formula & method & conventional cell volume [Å³] \\
\hline
CaIrO3 (post-perovskite, Cmcm, 20 atoms per cell, Cmcm setting, quoted from earlier work) & experiment & 226.6 \\
H10C2N2O5 (P21212, Z = 2, diffraction) & experiment & 314 \\
K2H3CO4F (P21/m, 22 atoms per cell, 173 K, diffraction) & experiment & 279.3 \\
VAu2 (Cmcm, 12 atoms per cell, diffraction) & experiment & 191.1 \\
Sc6TeO12 (rhombohedral, R-3, hexagonal axes, 57 atoms per cell, 298 K, powder XRD) & experiment & 646.4 \\
V3As2 (P4/m, Z = 4, diffraction) & experiment & 295.6 \\
AlPO4 (berlinite, P3121, Z = 3) & experiment & 228.7 \\
ScAgP2S6 (P-31c, Z = 2, diffraction) & experiment & 425.7 \\
V2GeC (MAX phase, P63/mmc, Z = 2) & experiment & 95.48 \\
BaGe (Cmcm, 8 atoms per cell, diffraction) & experiment & 259.6 \\
Au (Fm-3m, 4 atoms per cell) & experiment & 67.02 \\
TiHgO3 (R-3c, hexagonal axes, Z = 6, X-ray diffraction) & experiment & 340.8 \\